Simulation summary

CsTmS₂ (No. 166), (112̄0) slab, thickness t = 4.0 Å by DFT-HSE06 -> VBM depth below vacuum 5.65 eV
Y₃ScC₂Se₂ (No. 156), (112̄0) slab, thickness t = 5.5 Å by HISS -> VBM depth below vacuum 4.06 eV
MgHg₂Se₃ (No. 44), (100) slab, thickness t = 8.6 Å by DFT-HSE06 -> VBM depth below vacuum 6.19 eV
Gd2HfO5 (Cmcm), (100) surface, ending in Gd2HfO5 over Gd2HfO5, from the bulk band edges by DFT-HSE06 -> VBM depth below vacuum 6.11 eV
Ho₃OsO₇ (No. 20), (011) slab by DFT-r2SCAN (remark: 4f levels left out) -> VBM depth below vacuum 5.02 eV
Gadox (gadolinium oxysulphide), (112̄0) slab, thickness t = 5.7 Å by DFT-PBEsol -> VBM depth below vacuum 4.01 eV
CuAlSeS (Cc), (11-1) surface, ending in Cu over S, from the bulk band edges by DFT-HSE06 -> VBM depth below vacuum 5.96 eV
lithium iron orthosilicate (Li₂FeSiO₄) (No. 31), (010) slab, outermost layer 2 Li, subsurface 2 O, from the bulk band edges by DFT-HSE06 -> VBM depth below vacuum 4.61 eV
ordered Cd₀.₇₅Hg₀.₂₅S₀.₇₅Se₀.₂₅ (No. 8), (010) slab, thickness t = 8.4 Å by DFT-PBEsol -> VBM depth below vacuum 5.91 eV
C₁₀H₁₈Cu₂N₄O₁₀ (No. 2), (100) slab, outermost layer H (out of CuH₂C), subsurface H (out of HO₂), N (out of NH), H (out of NH), 2 O (out of HO₂), CuHC (out of CuH₂C) and H, from the bulk band edges by r2SCAN+rVV10 -> VBM depth below vacuum 5.23 eV
Nb₂Ru₃Ge₂ (No. 160), (101̄1) slab, outermost layer Ge, subsurface Ru, Nb, Ru, Ge and Ru, from the bulk band edges by DFT-HSE06 -> VBM depth below vacuum 4.61 eV
Mg3Nb6O11 (P-3m1), (01-11) surface, ending in half a plane of Mg over Nb, from the bulk band edges by DFT-r2SCAN -> VBM depth below vacuum 2.80 eV
Cs2SrCdI6 (P-3m1), (10-10) surface by r2SCAN+rVV10 -> VBM depth below vacuum 5.77 eV
ordered NaCl₀.₈Br₀.₂ (No. 12), (110) slab, thickness t = 3.8 Å by DFT-HSE06 -> VBM depth below vacuum 7.39 eV
ordered CdS₀.₅Se₀.₅ (No. 122), (110) slab, thickness t = 8.4 Å by vdW-DF-cx -> VBM depth below vacuum 5.91 eV
RbYTe₂ (No. 194), (101̄0) slab, outermost layer Rb (out of RbTe₂), subsurface 2 Te (out of RbTe₂) and 2 Y, from the bulk band edges by r2SCAN+rVV10 -> VBM depth below vacuum 4.23 eV
Be₄CdTe₅ (No. 119), (100) slab, thickness t = 6.1 Å by DFT-r2SCAN -> VBM depth below vacuum 5.05 eV
strontium gallium sulfide (SrGa₂S₄) (No. 70), (010) slab, outermost layer S, subsurface Ga, from the bulk band edges by DFT-r2SCAN -> VBM depth below vacuum 6.94 eV
orthorhombic caesium lead bromide (No. 62), (001) slab, outermost layer a half layer of Br, subsurface Pb, from the bulk band edges by DFT-HSE06 -> VBM depth below vacuum 6.87 eV; vs measured: CsPbBr3 (Pnma): surface ionisation energy = 5.8 eV (film)
monopotassium cyanamide (CHKN₂) (No. 19), (010) slab, outermost layer H, subsurface H and CN₂, from the bulk band edges by DFT-HSE06 -> VBM depth below vacuum 5.48 eV
PtGeSe (No. 29), (010) slab by DFT-r2SCAN -> VBM depth below vacuum 5.61 eV
strontium thiocyanate (Sr(SCN)₂) (No. 15), (111) slab, outermost layer S, subsurface C, from the bulk band edges by DFT-r2SCAN -> VBM depth below vacuum 6.70 eV
CdHg2Te3 (F222), (110) surface, 6.0 Å film by DFT-PBEsol -> VBM depth below vacuum 5.21 eV
silicon ditelluride (SiTe₂) (No. 72), (010) slab, outermost layer Te, subsurface Si, from the bulk band edges by r2SCAN+rVV10 -> VBM depth below vacuum 5.22 eV
SrW₂O₆ (No. 12), (111̄) slab by DFT-r2SCAN -> VBM depth below vacuum 5.04 eV
Y4Zr3O12 (P1), (10-2) surface, ending in 2 O over 4 O, from the bulk band edges by DFT-r2SCAN -> VBM depth below vacuum 6.60 eV
ordered Mg₀.₇₅Cd₀.₂₅O (No. 31), (100) slab, outermost layer MgCdO₂, subsurface O, from the bulk band edges by DFT-r2SCAN -> VBM depth below vacuum 5.99 eV
Li₃AlAs₂ (No. 64), (221) slab by DFT-r2SCAN -> VBM depth below vacuum 4.07 eV
potassium chloropalladite (K₂PdCl₄) (No. 123), (111) slab, outermost layer Cl, subsurface K₂PdCl₂, from the bulk band edges by DFT-HSE06 -> VBM depth below vacuum 7.22 eV
BaAs₂ (No. 7), (010) slab, outermost layer a half layer of Ba, subsurface As, from the bulk band edges by r2SCAN+rVV10 -> VBM depth below vacuum 2.87 eV
C₁₂H₈Ca₂O₆ (No. 14), (010) slab, outermost layer H, subsurface HO₂, from the bulk band edges by r2SCAN+rVV10 -> VBM depth below vacuum 5.93 eV
AlVO₃ (No. 2), (010) slab, outermost layer O, subsurface Al, from the bulk band edges by r2SCAN+U -> VBM depth below vacuum 5.85 eV